DFT results

tetragonal intermetallic Ti2PtCu (#139) by r2SCAN => average volume per atom 14.8 Å³/atom
triclinic In3GaSe4Te4 (#1) by PET-MAD-S 1.6+D3(BJ) (machine-learned potential) => average volume per atom 29.6 Å³/atom
tetragonal Ba4Pd2O (barium palladium oxide) (#139) by r2SCAN => average volume per atom 32.1 Å³/atom
Al6Ge5 (R-3c) by PBEsol => average volume per atom 19.9 Å³/atom
tetragonal intermetallic YNiCuSn2 (#119) by r2SCAN => average volume per atom 20.0 Å³/atom
trigonal Rb2CrAgH6 (rubidium chromium silver hydride) (#164) by r2SCAN => average volume per atom 16.5 Å³/atom
tetragonal MgVSiO4 (#91) by r2SCAN => average volume per atom 9.6 Å³/atom
triclinic NiO2F2 (#2), -2.4% uniaxial strain parallel to [010] by vdW-DF => average volume per atom 12.0 Å³/atom
triclinic Li2Cu2Mg2PH4Br9 (#1) by r2SCAN => average volume per atom 23.7 Å³/atom
tetragonal intermetallic NiBiIn4 (#123) by HSE06 => average volume per atom 25.4 Å³/atom
LaAc4N5 (I4) by r2SCAN => average volume per atom 20.9 Å³/atom
tetragonal intermetallic MgMo2Au3 (#123) by SevenNet-l3i5 (machine-learned potential) => average volume per atom 17.2 Å³/atom
orthorhombic In3Ga2P3As2 (#44), (001) in-plane biaxial strain of +2% by GAM => average volume per atom 26.2 Å³/atom
MgAl (P4/mmm) by HSE06 => average volume per atom 19.1 Å³/atom
orthorhombic intermetallic CaPdPtAl5 (#44) by r2SCAN => average volume per atom 18.2 Å³/atom
cubic intermetallic VCo3 (#221) by MEAM (force field) => average volume per atom 11.2 Å³/atom; vs measured: VCo3 (P6/mmm): volume = 11.21 Å³/atom (diffraction)
monoclinic Ac2Be2O5 (actinium beryllium oxide) (#15) by r2SCAN => average volume per atom 12.3 Å³/atom
cubic Rb2ZrBr6 (rubidium zirconium bromide) (#225) by PBEsol => average volume per atom 33.2 Å³/atom
triclinic (VO)3(AsO4)2·2H2O (#2) by r2SCAN+U => average volume per atom 10.6 Å³/atom
rhombohedral KAg4NBr2 (#166) by PBEsol => average volume per atom 22.4 Å³/atom
rhombohedral RbV(SO4)2 (#148) by r2SCAN+U => average volume per atom 14.0 Å³/atom
orthorhombic intermetallic TiTaW4 (#65) by optB88-vdW => average volume per atom 16.3 Å³/atom
trigonal V4Au2CN (#164) by r2SCAN => average volume per atom 12.3 Å³/atom
tetragonal Fe14CoGaGe4 (iron cobalt gallium germanide) (#82) by r2SCAN => average volume per atom 12.1 Å³/atom
trigonal intermetallic CrFe2 (#164) by r2SCAN => average volume per atom 11.4 Å³/atom
Sr2TiOsO6 (Fm-3m) by optB86b-vdW => average volume per atom 12.2 Å³/atom
orthorhombic B3P2Sb (#44), at 4 GPa by PBEsol => average volume per atom 13.0 Å³/atom
Sr2ZrOsO6 (C2/m) by r2SCAN => average volume per atom 13.1 Å³/atom
tetragonal intermetallic RuNiCu (#107) by TM => average volume per atom 11.9 Å³/atom
monoclinic CaRh3As2 (calcium rhodium arsenide) (#12) by r2SCAN => average volume per atom 16.8 Å³/atom
hexagonal Ba4SrRu3O12 (barium strontium ruthenium oxide) (#186) by r2SCAN => average volume per atom 14.8 Å³/atom
rhombohedral V2CuC (vanadium copper carbide) (#166) by LDA => average volume per atom 10.9 Å³/atom